First-principles data

With r2SCAN, we obtain for La6Ga11NbO28 (space group C2, no. 5) a volume of 13.1 Å³/atom.

With r2SCAN+rVV10, we obtain for rock-salt lead(II) telluride a volume of 34.2 Å³/atom. As measured, it has a volume of 33.90 Å³/atom (diffraction).

With PET-OMAD-S (machine-learned potential), we obtain for YTi2S4I (space group P4/mmm, no. 123) (-1% isotropic strain within the (001) plane) a volume of 24.3 Å³/atom.

Calculations on Hf3Te2 (space group I4/mmm) with r2SCAN+rVV10 yield a volume of 24.8 Å³/atom.

Calculations on lanthanum gallium garnet (space group Ia-3d, no. 230) with r2SCAN yield a volume of 12.7 Å³/atom.

Calculations on PrP3O9 (space group C2221) with r2SCAN yield a volume of 13.7 Å³/atom. Experimentally, it has a volume of 13.49 Å³/atom (diffraction).

With HSE06, we obtain for Ga4AlAs3N2 (space group C2, no. 5) (at a pressure of 8 GPa) a volume of 16.1 Å³/atom.

With rigid-ion Morse (force field), we obtain for MgZrTiO5 (space group Cmc2_1, no. 36) a volume of 12.7 Å³/atom.